First-principles data

[r2SCAN] AgCuZr2F11 (silver copper zirconium fluoride) (Cmmm, orthorhombic): formation enthalpy = -3.1 eV/atom
[PBEsol] β-PbF2: average electron effective mass = 0.68 m_e
[r2SCAN] Cs2ThF6 (cesium thorium fluoride) (P-3, trigonal): magnetization M = 0.0 μ_B/atom
[r²SCAN, of the electrons alone] GaSe (gallium selenide) (C2/m, monoclinic): linear birefringence = 0.455, refractive index n = 2.570; vs observed: GaSe (phase not stated): size of the birefringence = 0.35 (single crystal, approximate), refractive index = 2.94 (at 589 nm)
[r2SCAN] RbTiF4 (Imma): maximum local moment m_max = 0.68 Bohr magnetons, μ0M = 0.00 T, E(lowest non-FM order) − E(FM) = -17 meV per magnetic atom
[r²SCAN+rVV10] Y3CdC (yttrium cadmium carbide) (Pm-3m, cubic): spectrally averaged (700–1350 nm) volume-normalised absorption of a small nanosphere in water = 6.8 μm² per μm³, spectrally averaged (400–700 nm) volume-normalised absorption of a small nanosphere in water = 12.8 μm² per μm³
[r2SCAN] Li-Au-Al compound LiAuAl (P63/mmc, hexagonal): formation enthalpy = -0.5 eV/atom
[PET-OMat-S+D3(BJ) (machine-learned potential)] AlAs (aluminum arsenide): atomic volume = 23 Å^3/atom; vs observed: volume = 22.67 Å³/atom (diffraction)
[HSE06] BaZnO2 (Cmcm): calculated energy gap = 2.7 eV
[r2SCAN] Ba2BiCoO6 (barium bismuth cobalt oxide) (C2/m, monoclinic): density ρ = 7.27 g/cm³, signed distance to the hull of all other phases (positive above) = 70 meV/atom, energy of cohesion = 4.76 eV/atom
[PBE] NaGeTaO5 (C2/c, monoclinic): density ρ = 5.52 g/cm³, signed distance to the hull of all other phases (positive above) = -24 meV/atom, energy of cohesion = 5.85 eV/atom
[r²SCAN+rVV10] Ti2Si2N5 (R-3m, rhombohedral): calculated energy gap = 0.0 eV
[r2SCAN] Li2(BF4)F (I41/amd, tetragonal): density ρ = 2.51 g/cm³, signed distance to the hull of all other phases (positive above) = 29 meV/atom, energy of cohesion = 4.86 eV/atom
[r2SCAN] AlTh2SiN5 (Ima2): atomic volume = 13 Å^3/atom
[r²SCAN+rVV10] CsZn2As2 (I4/mmm): density ρ = 5.49 g/cm³, signed distance to the hull of all other phases (positive above) = 11 meV/atom, energy of cohesion = 2.50 eV/atom, N(EF) = 0.27 per eV per atom
[r²SCAN+rVV10] LiBe2(BO3)F2 (R32): density ρ = 1.57 g/cm³, signed distance to the hull of all other phases (positive above) = 121 meV/atom, energy of cohesion = 5.84 eV/atom
[r2SCAN] Sr3CrN3 (strontium chromium nitride) (P63/m, hexagonal): atomic volume = 20 Å^3/atom
[r2SCAN] rhombohedral CsGeCl3: rigidity modulus = 7 GPa, Young's modulus E = 17 GPa
[vdW-DF] cubic Mo4GaS8 (remark: doubtful): electronic DOS in a window of about ±0.4 eV centered on the Fermi energy = 0.370 states/eV per atom, spin polarization near EF = -23.45 %
[SevenNet-l3i5 (machine-learned potential)] cubic TaC, ε_biax = +1% in the (001) plane: frequency of the lowest Γ-point optical mode (negative values denote imaginary frequencies) = 465.4 1/cm
[r2SCAN] Au3In5Sb (Imm2): density ρ = 9.82 g/cm³, signed distance to the hull of all other phases (positive above) = 30 meV/atom, energy of cohesion = 3.00 eV/atom, N(EF) = 0.30 per eV per atom
[r²SCANh] alpha-GeTe: atomic volume = 28 Å^3/atom; vs observed: GeTe (Fm-3m): volume = 27.27 Å³/atom (diffraction)
[r2SCAN] Cs2LuAgC6 (cesium lutetium silver carbide) (Imm2, orthorhombic): atomic volume = 31 Å^3/atom
[r²SCAN, for the best-conducting or the mean polarisation] Nb4Mo11 (I4/m) (remark: above a zero of ε1 at 2.07 eV that is too damped to count): ħω_p of the lowest plasmon (most conductive polarisation or polarisation average) = 11.14 eV
[r2SCAN] BaAgCuS2 (barium silver copper sulfide) (I-4m2, tetragonal): density ρ = 5.89 g/cm³, signed distance to the hull of all other phases (positive above) = 92 meV/atom, energy of cohesion = 3.96 eV/atom
[HSE06] BaLaPS (P4/nmm, tetragonal): calculated energy gap = 0.6 eV
[PBE] Ti3W2NiSi3 (titanium tungsten nickel silicide) (Amm2, orthorhombic): density ρ = 8.30 g/cm³, signed distance to the hull of all other phases (positive above) = 7 meV/atom, energy of cohesion = 6.32 eV/atom, N(EF) = 0.41 per eV per atom
[PET-OMAD-S (machine-learned potential)] rock-salt ZrN (Fm-3m, cubic) (remark: without LO-TO splitting): ω_max(Γ) = 502 1/cm
[PBEsol+DMFT at 600 K with a fixed double counting] Fe6ZnGa (Fm-3m), double counting: fixed, kelvin: 600: magnetic-ion contribution to the states at the poorer edge of the DMFT gap (0 if there is no gap or a wide band sets it) = 0.0 %
[r²SCAN+rVV10] KMo3O9 (potassium molybdenum oxide) (C2/m, monoclinic): magnetization M = 0.0 μ_B/atom
[PET-MAD-S 1.6 (machine-learned potential)] Ir-Cu compound IrCu (P-6m2, hexagonal): C44 = 67.98 GPa, isotropic Poisson ratio (VRH) = 0.316, longitudinal sound velocity vl (polycrystalline) = 4.633 km/s, vt (polycrystal) = 2.402 km/s, Debye characteristic temperature from elastic data = 338.8 K
[PET-MAD-S 1.6+D3(BJ) (machine-learned potential)] AlBNP (P3m1, trigonal), -1.5% [1-100] uniaxial strain, lateral dimensions fixed: frequency of the lowest Γ-point optical mode (negative values denote imaginary frequencies) = 196.0 1/cm